Fe-Rh-Ga compound Fe3Rh4Ga (space group P4/mmm, #123) | r²SCAN | mean atoms-in-molecules (AIM) basin volume for Fe: 10.2 Å^3 | mean atoms-in-molecules (AIM) basin volume for Rh: 16.4 Å^3 | mean atoms-in-molecules (AIM) basin volume for Ga: 11.1 Å^3
La6BiAs2Se3 (space group C2/m, #12) | r2SCAN+rVV10 | mean atoms-in-molecules (AIM) basin volume for La: 23.7 Å^3 | mean atoms-in-molecules (AIM) basin volume for Bi: 42.4 Å^3 | mean atoms-in-molecules (AIM) basin volume for As: 35.7 Å^3 | mean atoms-in-molecules (AIM) basin volume for Se: 34.4 Å^3
La6ON5 (space group C2/m) | r²SCAN (remark: metallic, and in good metals electrons carry most of the heat) | ratio of bulk modulus to shear modulus: 1.87 | vl: 5.70 km s⁻¹ | transverse sound velocity: 3.18 km s⁻¹ | Debye sound velocity vD: 3.55 km s⁻¹ | Debye temperature TD: 400 K | minimum lattice thermal conductivity: 0.97 W/(m K)
Tb-Au-Al compound TbAuAl (space group Pnma, #62) | r²SCAN | Vzz(Al): 1.66 ×10²¹ V/m² | EFG asymmetry parameter η at the Al site: 0.27 | Al quadrupolar coupling magnitude: 5.87 MHz | highest zero-field quadrupole resonance frequency of the Al nuclei: 1.74 MHz
In4PAsSb2 (space group P3m1, #156) | AM05 | formation energy: -0.10 eV per atom
amorphous Si25Sb15Se60 (at.%) | r2SCAN with HSE06's shift (remark: a learned potential made the glass) | index of refraction at 1550 nm: 2.468
FeTa2S6 (space group Cm) | r2SCAN+rVV10 and r2SCAN (remark: signs depend on the cell's orientation) | piezoelectric polarisation per unit strain, e31: 0.00 C/m2 | piezoelectric polarisation per unit strain, e32: -0.01 C/m2 | piezoelectric polarisation per unit strain, e33: -0.07 C/m2 | piezoelectric polarisation per unit strain, e35: 0.00 C/m2
LaTiF7 (lanthanum titanium fluoride) (space group P21/c, #14), (100) facet, top layer F, then TiF4 | r²SCAN | F surface-atom displacement along the outward normal, referenced to the slab center: 0.04 Å
Ru4O5 (ruthenium oxide) (space group Cmcm, #63) | r²SCAN | density: 8.501 g/cm3 | average nearest-neighbor distance: 2.017 Å | a: 3.214 Å | b: 8.927 Å | c: 13.19 Å | average of the 6 shortest interatomic distances from the Ru site: 2.148 Å
SiO2 (silicon(IV) oxide) (space group Imma, #74) | r²SCAN | effective mass of electrons along the crystallographic a axis: 0.61 mₑ | effective electron mass in the b direction: 0.65 mₑ | electron m* (∥ c): 0.65 mₑ; vs experimental value: SiO2 (amorphous): electron mass = 0.5 m_e (film, tunnelling effective mass, thermally grown thin oxide, Fowler-Nordheim tunnelling)
Nb5Ru4Si4 (niobium ruthenium silicide) (space group I4/m, #87) | r²SCAN | formation energy: -0.64 eV per atom
Mg3TiTa3N8 (space group R-3m) | r²SCAN | Fermi-level density of states g(EF) in the presence of SOC: 0.17 per eV per atom | E_coh (SOC): 6.01 eV per atom
C9H12N2O3S (space group P-1) | r2SCAN+rVV10 | Vzz(S): -20.6 ×10²¹ V/m² | EFG asymmetry parameter η at the S site: 0.41 | S quadrupolar coupling magnitude: 34.6 MHz | highest zero-field quadrupole resonance frequency of the S nuclei: 17.8 MHz
Ir-Sn compound Ir3Sn7 (space group Im-3m, #229), (211) facet, top layer 4 Sn, then 2 Sn and, on the other side, top layer 2 Sn, then Ir3Sn3 | r²SCAN | surface energy γ̄ (mean of top and bottom surfaces): 0.81 J/m2 | mean direction-averaged surface stress (tensile positive): 1.1 N/m
Rb2Mg3GeP4 (space group C222) | r²SCAN | static dielectric constant κ: 11.8
Ba2(O2)F2 (space group C2/m, #12) | r²SCAN | ratio of bulk modulus to shear modulus: 2.25 | vl: 4.51 km s⁻¹ | transverse sound velocity: 2.38 km s⁻¹ | Debye sound velocity vD: 2.66 km s⁻¹ | Debye temperature TD: 302 K | minimum lattice thermal conductivity: 0.75 W/(m K)
UMoO5 (space group Pcca) | r2SCAN+U | density: 7.02 g/cm3 | E_hull (compound itself excluded from the hull): -17 meV atom⁻¹
RuAsO4 (space group I41md, #109) | r²SCAN | As quadrupolar coupling magnitude: 53.2 MHz | highest zero-field quadrupole resonance frequency of the As nuclei: 27.6 MHz
LaAgGeTe3 (space group P21/m, #11) | r2SCAN+rVV10 | vibrational Helmholtz free energy at 50 K: 16 meV atom⁻¹ | vibrational Helmholtz free energy at 100 K: 8 meV atom⁻¹ | vibrational Helmholtz free energy at 200 K: -23 meV atom⁻¹ | vibrational Helmholtz free energy at 298 K: -66 meV atom⁻¹ | vibrational Helmholtz free energy at 600 K: -242 meV atom⁻¹ | vibrational Helmholtz free energy at 1000 K: -536 meV atom⁻¹
K3Pu2O5F2 (space group P-1, #2) | r2SCAN+U | volume per atom: 17.2 A^3/atom
Ba2SrGe2 (space group C2/c) | r²SCAN | volume per atom: 37.2 A^3/atom
YTe2 (space group C2/m) | r2SCAN+rVV10 | volume per atom: 29.9 A^3/atom
Pd-Ag-Au compound PdAg6Au5 (space group C2/m, #12) | r²SCAN | Fermi-level density of states g(EF) in the presence of SOC: 0.27 per eV per atom
FeSnIrO6 (iron tin iridium oxide) (space group P-31c, #163) | r2SCAN+U | Vzz(Fe): 0.46 ×10²¹ V/m² | EFG asymmetry parameter η at the Fe site: 0.00 | Vzz(Sn): 6.08 ×10²¹ V/m² | EFG asymmetry parameter η at the Sn site: 0.00 | Vzz(O): -8.65 ×10²¹ V/m² | EFG asymmetry parameter η at the O site: 0.49
TiTaSi (titanium tantalum silicide) (space group P-62m, #189) | r²SCAN | shear modulus G: 104 GPa | E: 264 GPa | Poisson ratio: 0.27 | density: 9.09 g/cm3 | bulk modulus: 190 GPa | elastic anisotropy index Aᵁ: 0.16
GaAlP2 (gallium aluminum phosphide) (space group P-4m2, #115), at T = 300 K | r²SCAN | lattice contribution to the thermal conductivity: 53 W/(m K) | isotopically pure lattice thermal conductivity: 54 W/(m K) | phonon thermal conductivity κph in grains of size 100 nm: 18 W/(m K) | phononic thermal diffusivity: 31 mm²/s | CV per unit volume: 1.72 MJ/(m³ K) | Cv-weighted anharmonic phonon linewidth as % of frequency: 0.44
Rb2YNpS4 (rubidium yttrium neptunium sulfide) (space group P2/m, #10) | r2SCAN+rVV10 | Np-site μ_spin magnitude (incl. SOC): 3.47 Bohr magnetons
GaAlSb2 (gallium aluminum antimonide) (space group I-42d, #122), carbon dopant on an antimony site | HSE06 | acceptor ionization energy (0/−): 0.02 eV | transition level ε(0/−) measured down from the CBM: 1.39 eV
V-W compound V11W2 (space group R-3m, #166) | r²SCAN | Fermi-level density of states g(EF) in the presence of SOC: 0.60 per eV per atom | E_coh (SOC): 5.04 eV per atom
LaZrS3 (lanthanum zirconium sulfide) (space group Cmcm, #63) | r²SCAN | Zr quadrupolar coupling magnitude: 11.6 MHz | highest zero-field quadrupole resonance frequency of the Zr nuclei: 3.40 MHz
Tl3IF2 (space group P21/m, #11) | r2SCAN shifted to the HSE06 gap+SOC | 589 nm refractive index along an indicatrix axis inclined at 14° to a: 2.45 | b-axis refractive index at 589 nm: 2.45 | n(589 nm) at 23° from c: 2.54
GeSe (germanium(II) selenide) (space group Imm2, #44) | r2SCAN+rVV10 | volume per atom: 25.4 A^3/atom; vs experimental value: GeSe (Pnma): volume = 22.91 Å³/atom (diffraction)